DFT results

r²SCAN+rVV10 predicts that Ho1 Sb1 Zr1 (I4/mmm) has a spin polarisation of the current, negative for the minority spin of 0.0 %, a root-mean-square Fermi velocity of 3.15 10⁵ m/s, a lowest plasma frequency of any direction of 2.70 eV, a resistivity times mean free path of 16.0 10⁻¹⁶ Ω m², a resistivity times mean free path, along the best axis of 13.9 10⁻¹⁶ Ω m² and a resistivity times mean free path, along the worst axis of 23.3 10⁻¹⁶ Ω m². r2SCAN meta-GGA gives Ge1 Mn1 Rh1 (Pnma) a largest atomic moment of 3.89 μB, a magnetisation of 1.02 T, a size of the spin polarisation at Fermi level of 3 % and a lead of parallel spins over the best other order of 26 meV per magnetic atom. r²SCAN+rVV10 gives Br2 Ca2 S1 (P6_3/mmc) a density of 3.21 g/cm³, an energy above competing phases of 54 meV/atom and a cohesive energy of 4.41 eV/atom. optB88-vdW predicts that Cs1 Sn1 (Cmcm) has an energy of formation of -0.29 eV/atom. DFT-LDA predicts that B2 Fe1 Ni1(010) surface (Pmc2_1) (7.8 Å thick) (remark: doubtful) has a density of states within about 0.2 eV of the Fermi level of 0.799 states/eV per atom. DFT (PBEsol) gives Ga4NAs3 (P-43m) a volume of 19.4 Å³/atom. r2SCAN meta-GGA predicts that Sc2MoC2N (Immm) has a volume of 11.2 Å³/atom. vdW-DF-cx gives Nb1 O4 Rh1 (Cmm2) a volume of 11.1 Å³/atom. PET-OMAD-S (machine-learned potential) gives C2 Nb1 Zr1 (P4/mmm) a bulk modulus of 248 GPa. r²SCAN+rVV10 gives Hg1 In2 Pd1 Ra1 (I4mm) a density of 9.31 g/cm³, an energy above competing phases of 42 meV/atom, a cohesive energy of 2.95 eV/atom and a states at Fermi level of 0.66 per eV per atom. PBEsol+DMFT at 600 K predicts that Cl1 Cr1 Se1 (I4_1md) (double counting: following, kelvin: 600) has a magnetic ions' share of the states at the poorer edge of the gap by DMFT, taken as 0 if there is no gap or a wide band sets it of 55 %. HSE06@PBE predicts that a neutral Se vacancy defect in Mg1 Pb1 Se1 Te1 (R3m) (28-atom simulation cell) has a calculated widest gap near the Fermi level of 0.988 eV and a calculated gap between filled and empty levels of 0.988 eV. GW (G0W0 from PBE) predicts that PbS (lead sulphide) (Fm-3m) (with the lattice vectors of PbSe) has a calculated band gap of 0.96 eV. Experimentally, unstrained PbS (Fm-3m) has a band gap of 0.41 eV (powder, diffuse reflectance). LDA (VWN) predicts that rutile stannic oxide (biaxial ε_∥ = +1.5%, (001) plane) has a calculated smallest direct gap of 0.682 eV. In experiments on unstrained SnO2 (tetragonal, P42/mnm), the band gap is 3.6 eV. r²SCAN+rVV10 predicts that Cl3 Ga1 Sr1 (R3c) has a net moment of 0.00 μB/atom. EAM (force field) predicts that Mo3 Ta2 (R-3m) has a lowest optical phonon at the zone centre (negative if imaginary) of 128.7 cm⁻¹.